Ba2Cu2IrO6 (C2/m); r2SCAN+U; magnetic moment 0.00 μ_B/atom
AlInAs2 (001) [P-4m2] [zincblende (100)]/Li3TaO4 (001) [C2/c] stack; r2SCAN+rVV10 with HSE06 band edges; VBO (AlInAs2 relative to Li3TaO4) 3.17 eV; CBO (AlInAs2 relative to Li3TaO4) -1.59 eV
LaOSe (Cmce); DFT (r2SCAN); mh* along b 0.39 m0; hole effective mass along the c axis 0.39 m0; a-axis hole effective mass 26 m0
tetragonal Mg2Ti6Zn (I4/mmm, #139), spin-orbit: if heavy; DFT (r2SCAN); ω_log (r2SCAN, with any SOC correction) 19.3 meV; intrinsic London penetration depth from r²SCAN, with any correction for spin-orbit coupling 98 nm; r2SCAN superconducting coherence length in the clean limit, including any spin-orbit correction 58 nm; r2SCAN Fermi-surface spread of the superconducting gap Δk, including any spin-orbit correction 157 %; λ × mean-squared phonon energy from r2SCAN (SOC correction included, if any) 344 meV²
Mg2ZrIr3 (P2/m); DFT (PBEsol); DOS within ~0.4 eV of EF 0.314 states/eV per atom
monoclinic C14H10BrNO2 (Cc, #9); r2SCAN+rVV10; average volume per atom 10.6 A^3/atom
monoclinic palladium diphosphide (C2/c, #15), P vacancy, under the most favorable growth conditions for the defect; r2SCAN with HSE06 band edges (remark: further charges may be stable); E_form at the VBM (q = 0) 3.27 eV; E_form at the VBM (q = -1) 3.60 eV; E_form at the VBM (q = -2) 4.73 eV; E_form at the VBM (q = -3) 6.09 eV
triclinic La11V4O26 (P-1, #2), (010) surface plane, O-terminated, with O and O beneath; DFT (r2SCAN); average surface stress (fxx + fyy)/2 (positive in tension) 0.7 N/m
orthorhombic Mg2GaSbN4 (Pmn2_1, #31); DFT (r2SCAN); average phonon frequency of the Mg atoms 337 cm⁻¹; average phonon frequency of the Ga atoms 229 cm⁻¹; average phonon frequency of the Sb atoms 212 cm⁻¹; average phonon frequency of the N atoms 544 cm⁻¹
monoclinic SrTa2V2O11 (Cm, #8), (001) surface plane, terminated by half a layer of SrO2, with V beneath, from the bulk band edges; hybrid DFT (HSE06); E_vac − E_VBM 6.77 eV
Ba2Nb5O9 (001) [P4/mmm] grown on InPO4 (112) [Cmcm]; r2SCAN+rVV10; shortest nearest-neighbor distance across the interface 2.60 Å; dipole potential step across the interface -3.06 eV
ZrCuAl (Imma); AM05 (remark: doubtful: a missing or small moment may come from starting with too little spin, or none); DOS within ~0.4 eV of EF 0.959 states/eV per atom; highest spin magnetic moment among all atomic sites 0.000 Bohr magnetons
orthorhombic Ag2CdGeS4 (Pmn2_1, #31); DFT (r2SCAN); mean Ag Bader volume 22.3 Å³; mean Cd Bader volume 20.3 Å³; mean Ge Bader volume 13.1 Å³; mean S Bader volume 26.5 Å³
chalcopyrite copper aluminium disulphide (I-42d, #122), Al-on-S antisite, under the most favorable growth conditions for the defect; r2SCAN with HSE06 band edges; ΔHf (EF = E_VBM + Eg/2) 4.66 eV
triclinic Ag7BeCdIn23As16Se16 (P1, #1); HSEsol; magnetic moment 0.00 μ_B/atom
triclinic Cu2WO4 (P-1, #2), O interstitial; r2SCAN with HSE06 band edges (remark: further charges may be stable); number of unpaired electrons per defect of charge -1 1; number of unpaired electrons per defect of charge -2 0.00
monoclinic WAl15Bi8As8 (C2, #5); r2SCAN+rVV10 (remark: the magnetic order is undecided); magnetic moment 0.09 μ_B/atom
Zr2TiV (Fm-3m); DFT (r2SCAN); E_f -0.03 eV per atom
tetragonal Ti4VIr3 (I4/mmm, #139); DFT (r2SCAN); N(EF) including spin-orbit coupling 0.41 per eV per atom; E_coh (SOC) 6.13 eV per atom
tetragonal CsZn4BiAs2 (P4/mmm, #123), [001] axis strained uniaxially by -2%; hybrid DFT (HSE06); wavenumber of the lowest-lying optical phonon at the Brillouin zone centre (negative if imaginary) -46.90 cm⁻¹
Ru (0001) [P6_3/mmc] grown on MoO2 (010) [P2_1/c]; r2SCAN+rVV10; work of separation W_sep 2.69 J/m²; shortest nearest-neighbor distance across the interface 2.03 Å; CPD -1.14 eV
Tl3CaMn2Cl9 (P-3m1); r2SCAN+U+rVV10; TN 35 K; mean-field critical temperature 79 K; Curie-Weiss temperature θCW -88 K; bandwidth of the spin-wave dispersion 7.9 meV; maximum magnon propagation speed 3.5 km/s; lowest magnon propagation speed 1.3 km/s
orthorhombic ordered Sb2Se1.5S1.5 (Pmc2_1, #26), S-on-Sb antisite, Wyckoff position 2b at (0.5, 0.21, 0.62), most favourable chemical potential limit for the defect; r2SCAN+rVV10 with HSE06 band edges (remark: further charges may be stable); ΔHf (EF = E_VBM + Eg/2) 1.19 eV
lillianite Pb3Bi2S6; B3LYP (remark: it relaxed far from the starting structure); cell parameter a 4.185 Å; lattice parameter b 13.953 Å; cell length c 21.158 Å; vs lab value: a = 4.09, b = 13.58, c = 20.51 Å (diffraction, on the paper's own axes)
Ni5Zn2As (I4/mmm); DFT (r2SCAN); shear modulus 64.9 GPa; modulus of elasticity in tension 174 GPa; Poisson ratio (ν) 0.34; mass density 9.10 g cm⁻³; incompressibility K 184 GPa; universal anisotropy factor AU 0.94
tetragonal ordered Cs0.5Rb0.5HCl2 (I422, #97); PBEsol+D3(BJ); harmonic mean of the directional hole effective masses 1.134 m0; Hill shear modulus 7.47 GPa; Young's modulus (Voigt–Reuss–Hill average) 20.01 GPa; C11 29.62 GPa; C12 19.06 GPa
CaRuB4 (Pbam); DFT (r2SCAN); volume-normalized absorption cross section of a small nanosphere in water (400–700 nm) 13 μm²/μm³; volume-normalized absorption cross section of a small nanosphere in water (700–1350 nm) 5.1 μm²/μm³
γ-trizinc diphosphate; hybrid DFT (HSE06); theoretical energy gap 5.67 eV
tetragonal Hg2GeTe4 (I-42m, #121); DFT (PBEsol); median optical transition energy 2.575 eV
C15 LaRh2 (Fd-3m, #227); DFT (r2SCAN); ε2 at 3 eV excluding the intraband (Drude) term 18; ε2 at 5 eV excluding the intraband (Drude) term 9.8
a-In20.9Sn10.7Zn7.9O60.6; r2SCAN with HSE06's shift (remark: a learned potential made the glass); n(633 nm) 2.115
monoclinic Tl3CePm2S6 (C2/m, #12); hybrid DFT (HSE06) (remark: 4f levels left out); theoretical energy gap 2.30 eV